First-principles data

1. distorted 1T-NbTe₂: optB86b-vdW volume per atom 26.2 A^3/atom; vs lab value: volume 26.20 Å³/atom (diffraction)
2. Nb₂SrBa₃O₉ [P3̄m1, no. 164], +2.4% uniaxial deformation along [112̄0], cell otherwise fixed: PBEsol strain-induced change in total energy 4.761 meV per atom, σ (uniaxial, tension positive) 4.366 GPa